DFT results

[GGA-PBEsol] InAl4N2Sb3 in R3m, no. 160 (remark: doubtful): density of states within about 0.2 eV of the Fermi energy = 0.248 states/eV per atom
[HSE] Ba5Y8Mn4O21 in I4/m, no. 87: maximum absolute local magnetic moment on Mn (atomic-sphere integration) = 3.98 μB
[r²SCAN+D4] fluorite calcium fluoride, uniaxial [110] strain of -1%: lowest Γ-point phonon frequency excluding acoustic modes (imaginary reported as negative) = 261.0 1/cm, average ε∞ = 2.198, n∞ (orientational average) = 1.483 [observed: unstrained CaF2 (cubic, Fm-3m): refractive index = 1.4338 (single crystal, at 589 nm, 298 K); unstrained CaF2 (fluorite, Fm-3m): electronic permittivity = 2.05 (300 K, FT-IR reflectivity and transmittance with Lorentz fit)]
[r²SCAN+U] MnAl2Sb2(PO4)6 in P21/c, no. 14: electron effective mass along b = 0.55 m_0, electron effective mass at 5° from the normal to the ab plane = 0.63 m_0, effective mass of electrons at an angle of 5° to the crystallographic a axis = 1.8 m_0
[r²SCAN with HSE06 band edges] akimotoite (magnesium metasilicate), nitrogen-for-oxygen substitution, growth conditions giving the lowest defect formation energy: formation energy (charge +3, Fermi level at VBM) = -1.20 eV, formation energy (charge +1, Fermi level at VBM) = 1.12 eV, formation energy (charge 0, Fermi level at VBM) = 2.62 eV, formation energy (charge -1, Fermi level at VBM) = 5.94 eV
[r²SCAN] PbHg3Te4 in I-42m, no. 121: average volume per atom = 38.5 A^3/atom
[r²SCAN with HSE06 band edges] LiGaSi2O6 in C2/c, no. 15, lithium-on-gallium antisite defect, growth conditions giving the lowest defect formation energy (remark: The perfect crystal gains by a distortion that a defect or a carrier set off in another calculation, so it is probably unstable at 0 K, and these numbers are for the undistorted form): formation energy (charge +1, Fermi level at VBM) = 4.65 eV, formation energy (charge -1, Fermi level at VBM) = 5.59 eV, formation energy (charge -2, Fermi level at VBM) = 7.63 eV
[r²SCAN] Sc2SeS2 in Immm, no. 71, at T = 300 K: 50% thermal conductivity accumulation frequency at 100 nm grain size = 104 1/cm, 90% thermal conductivity accumulation frequency at 100 nm grain size = 215 1/cm
[SOGGA] Ag2Sn3GeTe6 in P-1, no. 2, neutral germanium-on-tellurium antisite defect (next to 2 Ag, 1 Ge and 3 Sn), cell size N_atoms = 36: density of states within about 0.4 eV of the Fermi energy = 0.384 states/eV per atom
[r²SCAN] Mn6Ga5 in C2/m, no. 12: calculated band-gap energy = 0.00 eV
[r²SCAN+U] BiV2O6 in P-1, no. 2: elastic constant C45 = -0.3 GPa, elastic constant C46 = 7.6 GPa, elastic constant C56 = -5.3 GPa
[HSE] perovskite KNiF3 in Pm-3m, (110) surface, ending in half a plane of F over KNiF, from the bulk band edges: E_vac − E_VBM = 8.77 eV
[r²SCAN] HfMn2 in R-3m: on-site magnetic moment m_Hf = -0.43 μB
[r²SCAN] fergusonite-type europium orthoniobate: hull distance = 0.0 meV atom⁻¹, cohesion energy = 6.49 eV atom⁻¹, mass density = 6.69 g/cm³
[r²SCAN] Ca2RhAl3 in R-3m, no. 166: interband ε2 at 0.5 eV = 78, interband ε2 at 0.75 eV = 52, interband ε2 at 1 eV = 27, interband ε2 at 1.25 eV = 30, interband ε2 at 1.5 eV = 18, interband ε2 at 2 eV = 14
[rVV10] Ga2B4N3As3 in Amm2: average volume per atom = 15.7 A^3/atom
[r²SCAN] wulfenite (PbMoO4) in I41/a, (101) surface: E_vac − E_VBM = 6.19 eV
[r²SCAN+rVV10 with HSE06 band edges] CuGaO2(01-12) contacted by InTe(100) (remark: this method failed a lab check: a barrier's change between two metals on one substrate): electron Schottky barrier = 0.806 eV, hole Schottky barrier = 1.63 eV
[MACE-MPA-0 (machine-learned potential)] BiAuF6 in Fm-3m, no. 225: average volume per atom = 21.2 A^3/atom
[r²SCAN+rVV10 with HSE06 band edges] Ga2AsP(100) [zincblende (110)] with a CuCl(110) overlayer (remark: this method missed its lab check): hole barrier from CuCl into Ga2AsP = -0.49 eV, electron barrier from Ga2AsP into CuCl = 0.12 eV
[r²SCAN+rVV10] Li2HgSnSe4 in I-42m, no. 121: mh* (ab plane) = 0.78 m_0, c-axis hole mass mh,c = 0.97 m_0
[HSE] ZnSb2 in Pna21: average volume per atom = 31.5 A^3/atom
[r²SCAN+SOC] RbLaO2 in R-3m, electrons: thermoelectric power at 900 K and a carrier density of 1e+18 cm⁻³ = -694 uV/K, thermoelectric power at 900 K and a carrier density of 1e+19 cm⁻³ = -496 uV/K, thermoelectric power at 900 K and a carrier density of 1e+20 cm⁻³ = -300 uV/K, thermoelectric power at 900 K and a carrier density of 1e+21 cm⁻³ = -128 uV/K
[r²SCAN] Ca2Rh2CuSi3 in Amm2, no. 38: interband ε2 at 0.5 eV = 39, interband ε2 at 0.75 eV = 32, interband ε2 at 1 eV = 27, interband ε2 at 1.25 eV = 26, interband ε2 at 1.5 eV = 25, interband ε2 at 2 eV = 17
[r²SCAN] TaFe4Ru in F-43m: bare conduction-electron plasma energy Ep = 3.42 eV, energy of the lowest plasmon mode = 9.83 eV, solar-weighted absorptance of an optically thick sample = 40 %, VLT (10 nm film) = 14 %, absorptive part ε2 of the interband dielectric function averaged from 800 to 2500 nm = 45
[r²SCAN] La2Pd5Cu2In in P4/mbm, no. 127: plasma energy = 2.91 eV, rms band velocity at the Fermi level = 4.42 ×10⁵ m/s, bulk resistivity × electron mean free path = 28.4 ×10⁻¹⁶ Ω m², smallest principal plasma frequency = 2.67 eV, largest intraband plasma frequency = 3.33 eV, ρλ along the most favorable axis = 22.3 ×10⁻¹⁶ Ω m²
[r²SCAN+rVV10] NbSe3(10-1)/Cu(110) junction: W_sep = 1.17 J/m2, shortest interatomic distance across the interface = 2.43 Å, V_CPD = 0.186 eV
[HSE] CaAg3Ga2 in P6/mmm, no. 191, neutral nitrogen interstitial, cell size N_atoms = 36: density of states within about 0.4 eV of the Fermi energy = 0.299 states/eV per atom
[r²SCAN+SOC] In2GeSe in I-42d, no. 122 (remark: The undoped crystal's own electrons and holes change the coefficient by 10 μV/K or more up to 10¹⁸ per cm³ at 300 K, up to 10¹⁹ at 600 K and up to 10²⁰ at 900 K, and the second set's often at heavier doping and lower temperature too. Those values, of which some even have their sign reversed, hang on the gap, and on giving electrons and holes the same relaxation time. r2SCAN usually makes a gap too narrow. HSE06 gives these bands a gap of 0.43 eV): Seebeck coefficient S of the undoped material at room temperature = -200 uV/K, Seebeck coefficient S of the undoped material at 600 K = -110 uV/K, Seebeck coefficient S of the undoped material at 900 K = -88 uV/K
[r²SCAN+U] Zn2V3O8 in C2/m, no. 12: phonon cut-off frequency ν_max = 763 1/cm, highest LO phonon frequency at Γ = 749 1/cm, phonon band centre = 371 1/cm, TD derived from the average phonon frequency = 712 K, largest phonon band gap = 0 1/cm, vibrational zero-point energy = 69.0 meV atom⁻¹
[r²SCAN+rVV10] cesium auride oxide in P63/mmc, no. 194: phonon cut-off frequency ν_max = 337 1/cm, phonon band centre = 90 1/cm, TD derived from the average phonon frequency = 173 K, largest phonon band gap = 46 1/cm, vibrational zero-point energy = 16.8 meV atom⁻¹, constant-volume specific heat capacity at 298 K = 0.198 kJ/(kg K)
[B3LYP] Zr2Ag in I4/mmm, no. 139: a-axis lattice constant = 3.301 Å, c = 12.177 Å [observed: a = 3.246, c = 12.004 Å (MoSi2 type)]